According to r²SCAN, monoclinic Zn$_3$Se$_2$S (Cc, #9) (at 600 K) has a median free path (heat carriers) of 95 nm, a median speed (heat carriers) of 2.4 km/s and a median lifetime (heat carriers) of 34 ps.
According to r²SCAN, a substitutional B impurity (Ge or Si site) at the SiO$_2$/Si$_{0.5}$Ge$_{0.5}$(001) interface (1.62×10¹⁴ per cm²) (remark: includes band bending; an idealized interface; this method failed its lab check) has a potential step from the dopant (rise of SiO2's bands against Si0.5Ge0.5's) of 0.55 eV.
According to PET-OMat, Reuss's bound at 300 K, on a structure that the potential relaxed and DFT didn't, B3 AlSb has a bulk modulus of 48 GPa. When it is measured, the bulk modulus is 59 GPa (zincblende).
At the GGA-PBEsol level, NbInGa (Cmcm) shows a lowest optical phonon at the zone centre (negative if imaginary) of 74.04 cm⁻¹.
According to r²SCAN+SOC, hexagonal MoO$_3$ (P6$_3$, #173) has a r2SCAN gap with the coupling of 2.64 eV. Experimentally, MoO3 (orthorhombic alpha-MoO3, Pnma) has a band gap of 3.2 eV.
According to r²SCAN, Hf2Zr8MnSb5 (I422) has a field gradient Vzz (Hf) of 2.66 ×10²¹ V/m², a field gradient's asymmetry (Hf) of 0.84, a quadrupole coupling size (Hf) of 217 MHz, a highest NQR line (Hf) of 43.0 MHz, a field gradient Vzz (Zr) of -4.55 ×10²¹ V/m² and a field gradient's asymmetry (Zr) of 0.40.
At the r²SCAN level, orthorhombic YSi (Cmcm, #63) shows a resistivity times mean free path along worst axis of 31.2 ×10⁻¹⁶ Ω m².
At the r²SCAN+rVV10 level, a film of tetragonal Pt$_2$Si (112) on tetragonal RbAgO (100) shows a shortest distance across of 1.61 Å and an interface dipole of 2.52 eV.
According to r²SCAN, tetragonal MgIr$_2$B$_2$ (I4/mmm, #139) has an interband ε2 (3 eV) of 20 and an interband ε2 (5 eV) of 9.1.
At the r²SCAN level, Sr3Ag2Sn7 (P2/m) shows an interband ε2 (3 eV) of 12 and an interband ε2 (5 eV) of 4.6.
According to r²SCAN, NbWRu2Ni4Si10 (#5) (under an applied pressure of 1.5 GPa) has a longest distance from W to its first shell of neighbours of 2.908 Å and a change in volume of -0.807 %.
According to rVV10, monoclinic Ca$_2$Ge$_4$AsP$_3$ (Pm, #6) has a density of states within about 0.2 eV of the Fermi level of 0.059 states/eV per atom.
At the HISS level, a (11-20)-oriented trigonal LaCoPoO$_6$ surface (P312, #149) (10.4 Å film) shows a net magnetic moment of 0.11 μB per atom.
At the r²SCAN+rVV10 level, trigonal Bi$_4$SnTe$_7$ (P-3m1, #164) shows a net magnetic moment of 0.00 μB per atom.
At the r²SCAN+U level, CaLaCoFeO6 (Pc) shows a bulk modulus of 178 GPa.
At the r²SCAN+rVV10 shifted to the HSE06 gap level, Ra2Ca2Bi2S (I4/mmm) shows a refractive index at long wavelengths of 3.07, an electronic permittivity of 9.43, a refractive index at 589 nm of 3.76, a birefringence at long wavelengths of 0.139, a birefringence at 589 nm of 0.032 and an onset of direct absorption at 1 per μm of 1.04 eV.